Computed values

Calculations on TaW2Mo (Imm2) with DFT (r2SCAN) yield an energy above hull (E_hull) of 26 meV per atom, an energy of cohesion of 7.48 eV atom⁻¹, a density of states at the Fermi level of 0.37 per eV per atom, an unrenormalised electronic heat capacity coefficient of 3.44 mJ/(mol K²), a crystal density of 16.45 g/cm3 and a ΔH_f (incl. SOC) of -0.096 eV atom⁻¹.

Calculations on La4CoCu2 (C2/m) with DFT (r2SCAN) yield an energy above hull (E_hull) of 86 meV per atom, an energy of cohesion of 4.07 eV atom⁻¹, a density of states at the Fermi level of 0.89 per eV per atom, an unrenormalised electronic heat capacity coefficient of 14.70 mJ/(mol K²) and a crystal density of 6.44 g/cm3.

With DFT (r2SCAN), we obtain for non-crystalline FeZrBC (atomic ratio Fe:Zr:B:C = 65:15:11:9) (remark: a learned potential made the glass) a vibrational entropy at 300 K of 3.15 k_B per atom and a zero-point energy of 47.2 meV per atom.

Calculations on Hf4GeSiC2 (P-6m2) with DFT (r2SCAN) yield an energy above hull (E_hull) of 86 meV per atom, an energy of cohesion of 7.02 eV atom⁻¹, a density of states at the Fermi level of 0.35 per eV per atom, an unrenormalised electronic heat capacity coefficient of 6.48 mJ/(mol K²), a crystal density of 11.14 g/cm3 and a ΔH_f (incl. SOC) of -0.868 eV atom⁻¹.

Calculations on Ba2NCl (R-3m) with r2SCAN+rVV10 yield an isochoric heat capacity C_V at T = 50 K of 43.2 J/(mol K), an isochoric heat capacity C_V at T = 100 K of 73.2 J/(mol K), an isochoric heat capacity C_V at T = 200 K of 90.4 J/(mol K), an isochoric heat capacity C_V at T = 298 K of 95.2 J/(mol K), an isochoric heat capacity C_V at T = 600 K of 98.4 J/(mol K) and an isochoric heat capacity C_V at T = 1000 K of 99.2 J/(mol K).

Calculations on amorphous Si88B12 oxide with r2SCAN+rVV10 (remark: a learned potential made the glass; the cells have voids) yield a vibrational entropy at 300 K of 1.66 k_B per atom and a zero-point energy of 108 meV per atom.

Calculations on La2Ni2In (P4/mbm) with DFT (r2SCAN) yield a Δ_SC of 0.41 meV, a relative spread of the superconducting gap of 25 %, a London magnetic penetration depth of 70 nm, a coherence length of 120 nm, a γ (with electron-phonon mass enhancement) of 14 mJ/(K² mol of formula units) and a density of states at the Fermi level for both spins of 0.69 per eV per atom. When La2Ni2In (P4/mbm) is measured, the Sommerfeld coefficient is 13 mJ/(mol K²) (from 1 to 4 K, from the heat capacity, on single crystals).

With PBEsol+DMFT, we obtain for Mg6Rh2Pt (P-3m1) an electronic specific heat coefficient C_el/T of 5.832 mJ/(mol K²).

With DFT (r2SCAN), we obtain for Ag2Zn5 (R-3m) an energy above hull (E_hull) of 70 meV per atom, an energy of cohesion of 1.84 eV atom⁻¹, a density of states at the Fermi level of 0.20 per eV per atom, an unrenormalised electronic heat capacity coefficient of 3.29 mJ/(mol K²) and a crystal density of 8.56 g/cm3.

Calculations on Mn4CdGaC2 (P-6m2) (using the Mn4ZnGaC2 cell parameters) with PBEsol+DMFT yield an electronic specific heat coefficient C_el/T of 170.16 mJ/(mol K²).

With DFT (r2SCAN), we obtain for Sc4CoRh2In (R-3m) an energy above hull (E_hull) of 87 meV per atom, an energy of cohesion of 4.95 eV atom⁻¹, a density of states at the Fermi level of 0.39 per eV per atom, an unrenormalised electronic heat capacity coefficient of 7.28 mJ/(mol K²) and a crystal density of 6.52 g/cm3.

Calculations on Mg3PdAu12 (P4/mmm) with DFT (r2SCAN) yield an energy above hull (E_hull) of 24 meV per atom, an energy of cohesion of 3.46 eV atom⁻¹, a density of states at the Fermi level of 0.28 per eV per atom, an unrenormalised electronic heat capacity coefficient of 10.6 mJ/(mol K²), a crystal density of 15.38 g/cm3 and a ΔH_f (incl. SOC) of -0.328 eV atom⁻¹.